Computed values

Q: What does r2SCAN, at 300 K with vibrations give for spinel MgO$_{4}$Rh$_{2}$?
A: The volume at 300 K with vibrations by r2SCAN is 11.25 Å³ per atom.
In experiments on it, the volume is 11.08 Å³/atom (diffraction).

Task: estimate the r2SCAN, at 300 K with vibrations result for Ag$_{2}$Se$_{3}$Si [P2$_{1}$/c, No. 14].
Answer: volume at 300 K with vibrations by r2SCAN 24.77 Å³ per atom

Task: estimate the r2SCAN, at 300 K with vibrations result for NaO$_{6}$V$_{3}$ [P6$_{3}$/m, No. 176].
Answer: volume at 300 K with vibrations by r2SCAN 10.68 Å³ per atom